Calculated properties

| Crystal | Space group | Method | Result | measured |
|---|---|---|---|---|
| BiHg4Se2Cl5 | P21/c, monoclinic | DFT (r2SCAN) | clamped-ion dielectric permittivity ε(∞) 5.21 | - |
| ilmenite NaSbO3 | R-3 | DFT (r2SCAN) | volume 13.0 Å³/atom | volume = 12.92 Å³/atom (diffraction) |